[r2SCAN+U] PbCo2(HPO4)(PO4)(OH)·H2O [P21/m]: volume = 10.1 Å³/atom; vs expt.: volume 10.02 Å³/atom (296 K, diffraction)
[r2SCAN+rVV10] CsAgHfS₃ [P2₁/m, monoclinic]: volume = 25.3 Å³/atom
[r2SCAN+D3(BJ)] GeSe [Cmc21]: volume = 26.3 Å³/atom; vs expt.: GeSe (Pnma): volume 22.57 Å³/atom (diffraction)
[r2SCAN] TlPtF3 [Pm-3m]: volume = 16.3 Å³/atom
[r2SCAN+rVV10] KNaSb₂F₁₀ [P1, triclinic]: volume = 15.8 Å³/atom
[PBEsol] LiCoNi₄Ga₂ [R3̄m, rhombohedral]: volume = 11.1 Å³/atom
[PBEsol] ordered In₀.₂₅Ga₀.₇₅As [Amm2, orthorhombic]: volume = 25.4 Å³/atom
[r2SCAN] Ti₃Ni₃Ge₂Si [P6̄2m, hexagonal]: volume = 13.4 Å³/atom
[r2SCAN] AuAsF6 [Ia-3]: volume = 13.4 Å³/atom
[rev-vdW-DF2] AgCuSe₄ [P2₁/m, monoclinic]: volume = 22.0 Å³/atom
[LDA] wurtzite CdS [P6₃mc, hexagonal], -1% uniaxial deformation along [0001]: volume = 24.3 Å³/atom; vs expt.: unstrained CdS (P63mc): volume 25.12 Å³/atom (diffraction)
[SevenNet-0 (machine-learned potential)] KLaO₂ [P6₃/mmc, hexagonal]: volume = 19.0 Å³/atom; vs expt.: KLaO2 (R-3m): volume 18.49 Å³/atom (diffraction)
[MACE-MPA-0 (machine-learned potential)] TaNbNi₃ [P4mm, tetragonal], superlattice period 1 + 1: volume = 13.9 Å³/atom
[r2SCAN+rVV10] C₁₀H₁₃BrO₄S [P1̄, triclinic]: volume = 9.7 Å³/atom
[MACE-MPA-0 (machine-learned potential)] CdZn₂O₃ [Fmmm, orthorhombic]: volume = 11.5 Å³/atom
[r2SCAN+U] MgCo₅(P₂O₇)₄ [P1̄, triclinic]: volume = 12.8 Å³/atom